First-principles data

Compound	Symmetry	System	Theory	Remark	Result	expt.
BOYS	R-3	-	HSE06	-	calculated least direct gap 6.47 eV; calculated band gap with spin-orbit coupling 6.44 eV	-
NaV3O6(SO4)2	R32	-	HSE06	-	calculated least direct gap 3.59 eV; calculated band gap with spin-orbit coupling 3.47 eV	-
Nb3Br7Cl	P3m1	-	HSE06	-	calculated least direct gap 1.26 eV	-
Ba5Hg2Sb4O2	C2/m	-	HSE06	-	calculated least direct gap 0.05 eV; calculated band gap with spin-orbit coupling 0.00 eV	-
lanthanum copper oxytelluride	P4/nmm	at the r2SCAN geometry	r2SCAN0	-	calculated least direct gap 3.13 eV	band gap = 2.4 eV (powder, optical measurement)
TlUS3	Pm-3m	-	HSE06	-	calculated least direct gap 1.62 eV	-
Rb3(CO3)F	R-3c	-	r2SCAN	-	calculated least direct gap 4.24 eV	-
Rb3Mg2NpSe6	C2/m	-	r2SCAN+rVV10	-	calculated least direct gap 0.76 eV; calculated band gap with spin-orbit coupling 0.72 eV	-
wurtzite cadmium monosulfide	P63mc	-	HSE06	-	calculated least direct gap 2.23 eV; calculated band gap with spin-orbit coupling 2.21 eV	band gap = 2.58 eV (at 1.3 K), band gap = 2.42 eV (bulk)
Sr5PbO6	C2/m	-	r2SCAN	-	calculated least direct gap 3.60 eV; calculated band gap with spin-orbit coupling 3.13 eV	-
BGGS	P3	-	HSE06	-	calculated least direct gap 3.30 eV; calculated band gap with spin-orbit coupling 3.24 eV	BaGa2GeS6 (alloy, R3): band gap = 3.23 eV
KCrHfS4	P2/m	-	HSE06	-	calculated least direct gap 2.22 eV; calculated band gap with spin-orbit coupling 2.19 eV	-
cesium stannate	Cmcm	-	HSE06	-	calculated least direct gap 4.22 eV; calculated band gap with spin-orbit coupling 4.21 eV; density 5.57 g/cm³; energy above competing phases -36 meV/atom	-
ZrGeTe3	Pnma	-	HSE06	-	calculated least direct gap 0.41 eV	-
SmBiMoO5	C2/m	-	r2SCAN+rVV10	4f levels left out	calculated least direct gap 0.09 eV	-
Re2OCl8	C2/m	-	r2SCAN+rVV10	-	calculated least direct gap 0.46 eV; calculated band gap with spin-orbit coupling 0.36 eV	-
Pb2CrO4(TeO3)	P21/c	-	HSE06	-	calculated least direct gap 3.26 eV; calculated band gap with spin-orbit coupling 3.20 eV; calculated least direct gap with spin-orbit coupling 3.23 eV	-
Ag2SnF6	P21/c	-	HSE06	-	calculated least direct gap 3.62 eV; calculated band gap with spin-orbit coupling 3.46 eV; calculated least direct gap with spin-orbit coupling 3.54 eV	-
BaPdNpO6	P-31c	-	r2SCAN	-	calculated least direct gap 1.50 eV; calculated band gap with spin-orbit coupling 1.33 eV	-
RbBa4(AsO4)3	P63	-	r2SCAN0	-	calculated least direct gap 6.14 eV; density 4.60 g/cm³; energy above competing phases 55 meV/atom	-
BaCo2N2	I4/mcm	-	HSE06	-	calculated least direct gap 1.43 eV	-
Li2PdH6	Fm-3m	-	HSE06	-	calculated least direct gap 4.82 eV	-
Ba3BiZr2O9	P-3m1	-	HSE06	-	calculated least direct gap 2.98 eV	-
NaAcBe2H8	P-3	-	HSE06	-	calculated least direct gap 5.01 eV; calculated band gap with spin-orbit coupling 4.86 eV; calculated least direct gap with spin-orbit coupling 4.89 eV	-
SnSbSe2F	C2/m	-	HSE06+D3	-	calculated least direct gap 1.11 eV; calculated band gap with spin-orbit coupling 1.05 eV; density 6.02 g/cm³; energy above competing phases 38 meV/atom	-
CsNd2Ag3Te5	Cmcm	-	HSE06	4f levels left out	calculated least direct gap 1.73 eV; calculated band gap with spin-orbit coupling 1.35 eV; calculated least direct gap with spin-orbit coupling 1.54 eV	-
sphalerite-type cadmium(II) telluride	-	-	HSE06	-	calculated least direct gap 1.57 eV; calculated band gap with spin-orbit coupling 1.27 eV	band gap = 1.45 eV (cubic), band gap = 1.44 eV (β, 300 K)
NiReF6	R-3	-	HSE06	-	calculated least direct gap 4.35 eV	-
CdGaSbS	Pca21	-	HSE06+D3	-	calculated least direct gap 1.55 eV; calculated band gap with spin-orbit coupling 1.42 eV; density 5.39 g/cm³; energy above competing phases 28 meV/atom	-
Cs2RbGaBr4	Imma	-	HSE06	-	calculated least direct gap 4.16 eV; calculated band gap with spin-orbit coupling 4.14 eV	-
Mn3CrO4	Cmmm	-	r2SCAN+U	-	calculated least direct gap 1.74 eV	-
Y3GaO6	Cmc21	-	HSE06	-	calculated least direct gap 5.60 eV; density 5.44 g/cm³; energy above competing phases 6 meV/atom	band gap = 5.49 eV (powder, UV-visible absorption)